Computed values

[r²SCAN+rVV10] a-Ge24Sb40Se36 (at.%) (remark: a learned potential made the glass): mass density ρm = 5.31 g/cm3
[r²SCAN] copper gallium rhodium sulfide CuGa2RhS5 [P21/m]: crystallographic density Dx = 4.48 g/cm3, energy above the convex hull of competing phases = 3 meV/atom, cohesive energy of the solid = 4.02 eV atom⁻¹
[r²SCAN] MgRu2O5 [Pmn21]: crystallographic density Dx = 6.20 g/cm3, energy above the convex hull of competing phases = 36 meV/atom, cohesive energy of the solid = 5.17 eV atom⁻¹, electronic density of states at the Fermi level N(EF) = 0.29 per eV per atom
[r²SCAN+rVV10] a-SiO2–Al2O3–ZnO (83.6 mol% SiO2, 5.8 mol% Al2O3, 10.6 mol% ZnO) (remark: a learned potential made the glass; the cells have voids): mass density ρm = 2.48 g/cm3
[HSE06+D3] Xe [P63/mmc]: crystallographic density Dx = 3.027 g/cm3, average distance from each atom to its closest neighbor = 4.668 Å, lattice constant a = 4.668 Å, unit-cell parameter c = 7.632 Å, shortest interatomic distance involving Xe = 4.668 Å; vs observed: Xe (P63/mmc): a = 4.34 Å (film, 26 K); Xe (solid, Fm-3m): density 3.77 g/cm³ (solidified gas)
[r²SCAN+rVV10] mercury germanide Hg3Ge23 [Pm-3n]: crystallographic density Dx = 6.37 g/cm3, energy above the convex hull of competing phases = 37 meV/atom, cohesive energy of the solid = 3.64 eV atom⁻¹
[r²SCAN] Zn2STe [I-42d]: crystallographic density Dx = 5.087 g/cm3, average distance from each atom to its closest neighbor = 2.428 Å, lattice constant a = 5.751 Å, unit-cell parameter c = 11.47 Å, average distance from Zn to its 4 nearest neighbors = 2.495 Å
[r²SCAN] gallium iridium oxide Ga2IrO6 [P42/mnm]: crystallographic density Dx = 7.72 g/cm3, energy above the convex hull of competing phases = 53 meV/atom, cohesive energy of the solid = 4.75 eV atom⁻¹, electronic density of states at the Fermi level N(EF) = 0.10 per eV per atom
[r²SCAN] HfMn3Pd12 [P4/mmm]: crystallographic density Dx = 11.13 g/cm3, energy above the convex hull of competing phases = 5 meV/atom, cohesive energy of the solid = 4.57 eV atom⁻¹, electronic density of states at the Fermi level N(EF) = 0.63 per eV per atom
[r²SCAN] strontium tungsten oxide Sr3W2O9 [C2/c]: crystallographic density Dx = 7.10 g/cm3, energy above the convex hull of competing phases = 20 meV/atom, cohesive energy of the solid = 6.27 eV atom⁻¹
[r²SCAN] lanthanum tantalum copper silicide LaTaCuSi [Cmmm]: crystallographic density Dx = 8.38 g/cm3, energy above the convex hull of competing phases = 92 meV/atom, cohesive energy of the solid = 5.55 eV atom⁻¹, electronic density of states at the Fermi level N(EF) = 0.64 per eV per atom
[r²SCAN] intermetallic Cu4Au3Al2 [P-1]: crystallographic density Dx = 11.75 g/cm3, energy above the convex hull of competing phases = 25 meV/atom, cohesive energy of the solid = 3.87 eV atom⁻¹, electronic density of states at the Fermi level N(EF) = 0.29 per eV per atom
[r²SCAN+rVV10] CsThSbTe [R3m]: crystallographic density Dx = 6.15 g/cm3, energy above the convex hull of competing phases = 75 meV/atom, cohesive energy of the solid = 4.31 eV atom⁻¹
[r²SCAN] TlTaO4 [P2/c]: crystallographic density Dx = 9.69 g/cm3, energy above the convex hull of competing phases = -27 meV/atom, cohesive energy of the solid = 5.72 eV atom⁻¹
[r²SCAN] Y3LuS4Te2 [P-1], P-1 site ordering, fraction of unlike pairs = 36%: crystallographic density Dx = 4.603 g/cm3, average distance from each atom to its closest neighbor = 2.766 Å, lattice constant a = 7.502 Å, lattice constant b = 8.338 Å, unit-cell parameter c = 10.64 Å
[r²SCAN] mercury cadmium oxide HgCd2O3 [R-3m]: crystallographic density Dx = 8.68 g/cm3, energy above the convex hull of competing phases = 7 meV/atom, cohesive energy of the solid = 2.83 eV atom⁻¹